hexagonal tantalum diboride (TaB2) / PET-OMAD-S (machine-learned potential) / isotropically averaged linear thermal expansion coefficient (TEC) at room temperature: 6.714 10⁻⁶/K / macroscopic Grüneisen parameter at room temperature: 1.745 / Cp(300 K): 50.82 J/(mol K) / entropy at 298.15 K: 48.57 J/(mol K) [measured: linear thermal expansion coefficient 8.5 10⁻⁶/K (mean coefficient, dilatometry), heat capacity 48.12 J/(mol K) (298.15 K), standard entropy 46 J/(mol K) (hexagonal, 298 K)]
SrMg2Bi2 (space group P-3m1) / r2SCAN+rVV10, harmonic / upper edge divided by lower edge of the lowest-frequency gap in the r2SCAN phonon spectrum (set to 1 without a gap): 1.07 / r2SCAN zero-point vibrational energy: 24.3 meV atom⁻¹ / vibrational entropy S_vib at 298 K (r2SCAN): 205.5 J/(mol K)
In2PSb (space group P-4m2) / GGA-PBEsol / lowest q = 0 optical phonon frequency ν_opt (minus sign if imaginary): 43.39 cm-1 / isotropically averaged linear thermal expansion coefficient (TEC) at room temperature: 5.042 10⁻⁶/K / macroscopic Grüneisen parameter at room temperature: 0.604 / Cp(300 K): 94.40 J/(mol K) / entropy at 298.15 K: 155.08 J/(mol K)
Y2ScAlN4 (space group R-3m) / PET-OMAD-S (machine-learned potential) / lowest q = 0 optical phonon frequency ν_opt (minus sign if imaginary): 102.1 cm-1 / isotropically averaged linear thermal expansion coefficient (TEC) at room temperature: 10.80 10⁻⁶/K / CTE perpendicular to c at room temperature: 11.68 10⁻⁶/K / linear expansion coefficient α∥c at room temperature: 9.045 10⁻⁶/K / macroscopic Grüneisen parameter at room temperature: 2.188 / Cp(300 K): 160.72 J/(mol K)
CaMg2C3N6 (space group C2/m) / GGA-PBEsol / mean high-frequency relative permittivity: 3.441 / isotropically averaged linear thermal expansion coefficient (TEC) at room temperature: 10.72 10⁻⁶/K / macroscopic Grüneisen parameter at room temperature: 1.172 / Cp(300 K): 201.0 J/(mol K) / entropy at 298.15 K: 186.0 J/(mol K) / long-wavelength index of refraction (isotropic average): 1.855
LaNiO3 (space group R-3c), double counting: following, kelvin: 600 / PBEsol+DMFT at 600 K / DMFT magnetic-ion character of the band-edge states (lesser of the two edge values, 0 if there is no gap or a broad band defines it): 0.0 % / electronic heat capacity coefficient by DMFT: 11.5 mJ/(mol K²) [measured: LaNiO3 (R-3c): Sommerfeld coefficient 11.7 mJ/(mol K²) (on a single crystal)]
LuCuS2 (space group P3m1) / GGA-PBEsol / lowest q = 0 optical phonon frequency ν_opt (minus sign if imaginary): 87.07 cm-1 / isotropically averaged linear thermal expansion coefficient (TEC) at room temperature: 11.93 10⁻⁶/K / CTE perpendicular to c at room temperature: 11.95 10⁻⁶/K / linear expansion coefficient α∥c at room temperature: 11.89 10⁻⁶/K / macroscopic Grüneisen parameter at room temperature: 1.572 / Cp(300 K): 93.44 J/(mol K)
Ca3Y5P4 (space group R-3m), element: Ca / PBEsol, harmonic, at constant volume / harmonic lattice specific heat at 298 K computed with the PBEsol functional: 278 J/(mol K)
Sm2CuCoO6 (space group R-3) / a learned potential, quasi-harmonic to first order, at constant pressure, on a structure that the potential relaxed and DFT didn't / constant-pressure heat capacity at room temperature from a machine-learning potential: 212 J/(mol K)
Zr4C3N (space group Pm-3m) / GGA-PBEsol / isotropically averaged linear thermal expansion coefficient (TEC) at room temperature: 5.774 10⁻⁶/K / macroscopic Grüneisen parameter at room temperature: 1.678 / Cp(300 K): 154.08 J/(mol K) / entropy at 298.15 K: 135.92 J/(mol K)
ruthenium monoaluminide (RuAl) (space group P6_3/mmc) / GGA-PBEsol / entropy at 298.15 K: 58.08 J/(mol K)
KTaO3 (space group Pm-3m), at 6 GPa / PET-OMAD-S (machine-learned potential) / lowest q = 0 optical phonon frequency ν_opt (minus sign if imaginary): 137.3 cm-1 / isotropically averaged linear thermal expansion coefficient (TEC) at room temperature: 3.754 10⁻⁶/K / macroscopic Grüneisen parameter at room temperature: 0.911 / Cp(300 K): 100.40 J/(mol K) / entropy at 298.15 K: 108.40 J/(mol K) [measured: KTaO3 (Pm-3m) at ambient pressure: heat capacity 100 J/(mol K) (powder, 303.15 K, differential scanning calorimetry); KTaO3 (cubic perovskite, Pm-3m) at ambient pressure: linear thermal expansion coefficient 6.7 10⁻⁶/K (single crystal), Grüneisen parameter 1.4 (298 K)]
Zn3V2O8 (space group P21/c) / a learned potential, quasi-harmonic to first order, at constant pressure, on a structure that the potential relaxed and DFT didn't / constant-pressure heat capacity at room temperature from a machine-learning potential: 247 J/(mol K)
YAuPb (space group F-43m) / GGA-PBEsol / lowest q = 0 optical phonon frequency ν_opt (minus sign if imaginary): 115.3 cm-1 / isotropically averaged linear thermal expansion coefficient (TEC) at room temperature: 11.40 10⁻⁶/K / macroscopic Grüneisen parameter at room temperature: 1.756 / Cp(300 K): 74.49 J/(mol K) / entropy at 298.15 K: 131.22 J/(mol K)
bcc elemental sodium (Na), under 6 GPa / GGA-PBEsol / Cp(300 K): 24.59 J/(mol K) / entropy at 298.15 K: 39.71 J/(mol K) [measured: Na (Im-3m) at ambient pressure: standard entropy 12.2 cal/(mol K) (298 K, heat capacity integration); Na (bcc, Im-3m) at ambient pressure: heat capacity 28.23 J/(mol K)]
diamond (carbon) (C), under 9 GPa / GGA-PBE / isotropically averaged linear thermal expansion coefficient (TEC) at room temperature: 0.971 10⁻⁶/K / macroscopic Grüneisen parameter at room temperature: 0.741 / Cp(300 K): 6.163 J/(mol K) / entropy at 298.15 K: 2.330 J/(mol K) [measured: C (diamond, Fd-3m) at ambient pressure: linear thermal expansion coefficient 1 10⁻⁶/K (300 K, type IIa), Grüneisen parameter 1.1 (293 K, from expansion), heat capacity 6.23 J/(mol K), standard entropy 2.38 J/(mol K) (298.15 K)]
wolframite-type nickel(II) molybdate (NiMoO4) (space group P2/c) / PBEsol, harmonic, at constant volume / harmonic lattice specific heat at 298 K computed with the PBEsol functional: 111.6 J/(mol K)
hexagonal NiSe (space group P63/mmc), double counting: fixed, kelvin: 600 / PBEsol+DMFT at 600 K with a fixed double counting / DMFT magnetic-ion character of the band-edge states (lesser of the two edge values, 0 if there is no gap or a broad band defines it): 0.0 % / electronic heat capacity coefficient by DMFT: 5.0 mJ/(mol K²)
NaCl-type terbium monoarsenide (TbAs) / PBEsol, quasi-harmonic to first order, at constant pressure, with the electrons' part, if any / heat capacity at constant pressure at 300 K by PBEsol: 48.8 J/(mol K)
lithium fluoride (LiF) / PET-OMAD-S (machine-learned potential) / isotropically averaged linear thermal expansion coefficient (TEC) at room temperature: 33.05 10⁻⁶/K / macroscopic Grüneisen parameter at room temperature: 1.869 / Cp(300 K): 42.90 J/(mol K) / entropy at 298.15 K: 35.88 J/(mol K) [measured: linear thermal expansion coefficient 37 10⁻⁶/K (273 to 373 K), Grüneisen parameter 1.6 (low-temperature limit), heat capacity 41.6 J/(mol K) (298 K), standard entropy 8.523 cal/(mol K) (rock-salt)]
TlPaOCl4 (space group C2/m) / r2SCAN+rVV10, harmonic, at constant volume / lattice specific heat at 298 K in the harmonic approximation (r2SCAN): 163.1 J/(mol K)
SmTeBr (space group Pnma) / r2SCAN, quasi-harmonic to first order, at constant pressure, with the electrons' part, if any / CP (r²SCAN, T = 300 K): 75.3 J/(mol K)
LaReH9 (space group P-6m2), element: H / r2SCAN, harmonic / upper edge divided by lower edge of the lowest-frequency gap in the r2SCAN phonon spectrum (set to 1 without a gap): 2.52 / r2SCAN zero-point vibrational energy: 174.8 meV atom⁻¹ / vibrational entropy S_vib at 298 K (r2SCAN): 118 J/(mol K) / average vibrational frequency of H (r2SCAN): 1124 cm-1 / H-sublattice mean force constant at the r2SCAN level: 90 N/m / RMS displacement of H along one axis at 0 K (r2SCAN): 0.1394 angstrom
SrGaSnH (space group P3m1) / GGA-PBEsol / lowest q = 0 optical phonon frequency ν_opt (minus sign if imaginary): 106.9 cm-1 / isotropically averaged linear thermal expansion coefficient (TEC) at room temperature: 15.62 10⁻⁶/K / CTE perpendicular to c at room temperature: 12.20 10⁻⁶/K / linear expansion coefficient α∥c at room temperature: 22.46 10⁻⁶/K / macroscopic Grüneisen parameter at room temperature: 1.224 / Cp(300 K): 81.28 J/(mol K)
rock-salt YbSe (space group Fm-3m) / PBEsol, quasi-harmonic to first order, at constant pressure, with the electrons' part, if any / heat capacity at constant pressure at 300 K by PBEsol: 50.4 J/(mol K)
Ga3P2N (space group P3m1) / PET-OMAD-S (machine-learned potential) / lowest q = 0 optical phonon frequency ν_opt (minus sign if imaginary): 67.15 cm-1 / isotropically averaged linear thermal expansion coefficient (TEC) at room temperature: 6.823 10⁻⁶/K / CTE perpendicular to c at room temperature: 8.746 10⁻⁶/K / linear expansion coefficient α∥c at room temperature: 2.976 10⁻⁶/K / macroscopic Grüneisen parameter at room temperature: 0.950 / Cp(300 K): 127.80 J/(mol K)
BaPbF4 (space group P4/mmm) / GGA-PBEsol / isotropically averaged linear thermal expansion coefficient (TEC) at room temperature: 25.86 10⁻⁶/K / macroscopic Grüneisen parameter at room temperature: 2.515 / Cp(300 K): 148.68 J/(mol K) / entropy at 298.15 K: 208.32 J/(mol K)
rutile tin(IV) oxide (SnO2) / GGA-PBEsol / entropy at 298.15 K: 56.10 J/(mol K) [measured: standard entropy 49.04 J/(mol K) (tetragonal, 298 K)]
CaCo2Ge2 (space group I4/mmm) / GGA-PBEsol / lowest q = 0 optical phonon frequency ν_opt (minus sign if imaginary): 146.1 cm-1 / isotropically averaged linear thermal expansion coefficient (TEC) at room temperature: 11.11 10⁻⁶/K / macroscopic Grüneisen parameter at room temperature: 1.463 / Cp(300 K): 117.90 J/(mol K) / entropy at 298.15 K: 145.30 J/(mol K)
HfPd2In (space group Fm-3m) / GGA-PBEsol / lowest q = 0 optical phonon frequency ν_opt (minus sign if imaginary): 91.69 cm-1 / isotropically averaged linear thermal expansion coefficient (TEC) at room temperature: 11.79 10⁻⁶/K / macroscopic Grüneisen parameter at room temperature: 2.446 / Cp(300 K): 101.32 J/(mol K) / entropy at 298.15 K: 174.84 J/(mol K)
PtCu3 (space group Pm-3m) / GGA-PBEsol / lowest q = 0 optical phonon frequency ν_opt (minus sign if imaginary): 143.9 cm-1 / isotropically averaged linear thermal expansion coefficient (TEC) at room temperature: 11.38 10⁻⁶/K / macroscopic Grüneisen parameter at room temperature: 2.099 / Cp(300 K): 97.64 J/(mol K) / entropy at 298.15 K: 135.20 J/(mol K)
NaFeO2 (space group P41212) / PET-OMat, by thermodynamic integration / Tm (universal MLIP): 1318 K / ΔH_fus (uMLIP): 41.2 kJ/mol / ΔV/V on melting (uMLIP): 3.5 % [measured: melting point 1620 K (γ)]